Calculated properties

* Zn3PSb [Pmm2]: SCAN theoretical electronic band gap 0.0 eV
* SrAlSbTe4 [Imma]: r2SCAN mean atomic volume 36 A^3/atom
* RbSbClF5 [Cmcm]: r2SCAN magnetic moment 0.0 μB per atom
* LiZnVO4 [R3]: HSE06 theoretical electronic band gap 5.0 eV
* Ru2B3 [P63/mmc]: r2SCAN E_f -0.4 eV/atom
* Zr5Cu3 [P63/mcm]: r2SCAN E_f 0.0 eV/atom
* phi-AgIn2 [I4/mcm], +1% (001) biaxial strain: PBEsol c-axis resistivity–mean free path product 9.465 10⁻¹⁶ Ω m², mean in-plane stress (negative in compression) 1.152 GPa
* kotulskite (PdTe) [P63/mmc]: PBEsol phonon-limited in-plane resistivity ρab at 300 K 25.24 μΩ cm, phonon-limited electrical resistivity ρc at 300 K 16.85 μΩ cm, electron-phonon coupling constant λ 0.641, conduction-electron mean free path at 300 K 5.593 nm [experimental value: resistivity 61.7 μΩ cm (NiAs-type hexagonal, single crystal, 300 K, four-probe resistivity), electron–phonon coupling constant 0.7 (polycrystal, by McMillan's formula, McMillan formula from Tc and a Debye temperature of 200 K)]
* LaRh2B2C [I4/mmm]: PET-OMat-S (machine-learned potential) mean atomic volume 13 A^3/atom
* LaIn(BO3)2 [R-3c]: r2SCAN mean atomic volume 12 A^3/atom
* δ-Al3Ni2 [P-3m1], +3% uniaxial strain along [0001]: PBEsol intrinsic resistivity at 300 K 5 μΩ cm
* NaLiSc2O4 [R-3m]: r2SCAN ρ_calc 3.51 g cm⁻³, E_hull (compound itself excluded from the hull) 24 meV per atom, E_coh 5.92 eV/atom
* Rb2SrOs2O7 [I4/mmm]: r2SCAN E_f -1.7 eV/atom
* Cs2KYF6 [Fm-3m]: r2SCAN ρ_calc 4.01 g cm⁻³, E_hull (compound itself excluded from the hull) -20 meV per atom, E_coh 4.76 eV/atom
* ordered ZnS0.6Se0.4 [Cm], neutral S-site vacancy (site 3 of 3), supercell of 30 atoms: PBEsol mean radial shift ⟨Δr⟩ of the defect's first neighbours (negative if inward) -0.229 angstrom, largest displacement magnitude among host-lattice atoms 0.666 angstrom
* Mn2VO5 [C2/c]: r2SCAN+U energy change from FM to the most stable non-FM ordering -12.5 meV per magnetic atom
* alpha-zirconium nitride iodide [Pmmn]: r2SCAN+D4 barrier height for layer gliding 3.04 meV Å⁻²
* HfNbS4 [P2/m], two-dimensional (2D) nanosheet, 2-layer slab: rev-vdW-DF2 cleaving energy 0.5 J/m^2
* BaZnF4 [Cmc21]: r2SCAN ε∞ 2.41, lowest zone-centre optical mode frequency 53 cm^-1, maximum phonon frequency ω_max at Γ (with NAC) 499 cm^-1
* NaCl-type tin antimonide: PBEsol with the coupling to phonons Sommerfeld coefficient 3.40 mJ/(mol K²)
* KAsO2 [Pbcm]: r2SCAN ρ_calc 3.36 g cm⁻³, E_hull (compound itself excluded from the hull) -50 meV per atom
* TlSbAs4S2 [Pc]: r2SCAN+rVV10 electron DOS mass 0.64 m₀, m*e along the lightest axis 0.17 m₀, electron effective mass in the heaviest direction 0.84 m₀, energy separation to the next conduction band at the CBM 1.11 eV, hole DOS mass 4.01 m₀, minimum eigenvalue of the hole effective-mass tensor 0.61 m₀
* CuAu-type NaBi: r2SCAN mean atomic volume 28 A^3/atom
* Zr2N2Te [P63/mmc]: r2SCAN+rVV10 ρ_calc 6.76 g cm⁻³, E_hull (compound itself excluded from the hull) -70 meV per atom, E_coh 6.52 eV/atom, Fermi-level density of states 0.09 per eV per atom
* CsMoO3(IO3) [Pna21]: at 0 K, r2SCAN largest component of the clamped Pockels tensor 34.09 pm/V, constant-strain n³r normalised by the permittivity along the field for the most favourable direction 14.31 pm/V, highest clamped EO figure of merit n³r 264.7 pm/V
* Lu2BiZrO4 [P4/mmm]: r2SCANh ρ_calc 9.44 g cm⁻³
* Mg2Ni3Ge [R-3m]: r2SCAN, from the optical spectrum intraband plasma energy ħω_p 4.01 eV
* Ge2SiH, sheet, with Cl for the outermost H: HSE06 theoretical electronic band gap 1.5 eV
* TaI3F6 [P1]: r2SCAN+rVV10 ρ_calc 4.68 g cm⁻³, E_hull (compound itself excluded from the hull) 26 meV per atom, E_coh 4.08 eV/atom
* Bi3SbTe6 [R3m], -2.4% (0001) biaxial strain: PBE+D3 hole effective mass mh* harmonically averaged over directions 0.076 m₀, strain energy per atom 8.778 meV per atom, mean in-plane stress (negative in compression) -1.742 GPa
* O3-type sodium cobalt oxide, +1% (0001) biaxial strain: PBEsol (remark: doubtful) hole effective mass mh* harmonically averaged over directions 5.272 m₀
* PrOs4B4 [P42/n]: r2SCAN mean atomic volume 13 A^3/atom